Within r2SCAN+rVV10, C14H12Co3N2O12 (space group P-1) is found to have a second-order elastic constant C24 of -3.8 GPa, a second-order elastic constant C25 of -1.8 GPa, a second-order elastic constant C26 of 4.6 GPa, a second-order elastic constant C34 of -16.1 GPa, a second-order elastic constant C35 of -12.2 GPa and a second-order elastic constant C36 of 3.8 GPa. Within HSE06 + spin-orbit coupling, BaSbSe2F (space group P-1) is found to have an intrinsic Seebeck coefficient along the direction of highest electrical conductivity at 900 K of -933 μV/K and an intrinsic Seebeck coefficient along the second most conductive axis at 900 K of -586 μV/K. Within r2SCAN meta-GGA, CaMg5Ga2 (space group Immm) is found to have a compression modulus of 43 GPa. C4H6ClCuN10 (space group #13) was studied in r2SCAN+rVV10, where its ρ_calc equals 1.98 g cm⁻³. TiW2Nb2Ta (space group #65) was studied in r2SCAN+SOC, where its DOS within ~0.2 eV of E_F equals 1.079 states/eV per atom. GaP (space group #58) (temperature: 300, bands: hse06, carriers: holes, doping: 19) was studied in AMSET (r2SCAN's bands fitted to HSE06's, with spin-orbit coupling), where its AMSET-calculated hole mobility μ_h at 300 K equals 257 cm²/(V s), its hole drift mobility along the second-best axis at T = 300 K from AMSET equals 188 cm²/(V s), its relative contribution of polar optical phonons to hole scattering in the pure crystal at 300 K equals 93 %, its polar optical phonon scattering rate of holes in the pure crystal at 300 K equals 10.9 per ps, its AMSET carrier mobility at a p-type doping level of 10¹⁹ cm⁻³ and T = 300 K equals 91 cm²/(V s) and its AMSET electrical conductivity at 300 K for a hole concentration of 10¹⁹ cm⁻³ equals 145 S/cm. Experiment gives GaP (F-43m) a hole mobility of 135 cm²/(V s) (295 K, Hall mobility). TaNiCuAl (space group F-43m) was studied in WC, where its compression modulus equals 195 GPa. Within r2SCAN+U, VZrSr2O6 (space group #14) is found to have a second-order elastic constant C11 of 285 GPa, a second-order elastic constant C12 of 118 GPa, a second-order elastic constant C13 of 125 GPa, a second-order elastic constant C22 of 288 GPa, a second-order elastic constant C23 of 104 GPa and a second-order elastic constant C33 of 278 GPa. a Ta2Lu2O7(111) slab (space group #227) (top layer 3 O, then LuTa3) was studied in r2SCAN meta-GGA, where its E_vac − E_F equals 3.37 eV. Within r2SCAN+U, MnO (space group #194) is found to have a maximal altermagnetic spin-splitting energy of 0.17 eV, a mean altermagnetic band splitting of 0.021 eV and an energy by which the lowest altermagnetic ordering is favored over its best non-AM competitor of 0.2 meV per magnetic atom. AlGa2P2Sb (space group #119) (under an applied pressure of 1.5 GPa) was studied in DFT (PBEsol) (remark: without LO-TO splitting), where its highest-frequency Γ mode without LO–TO splitting equals 422 1/cm. TaMn2Se6 (space group #12) was studied in r2SCAN+rVV10, where its absolute value of eQV_zz/h at the tantalum nucleus equals 1190 MHz and its position of the highest-frequency peak in the tantalum NQR spectrum equals 251 MHz.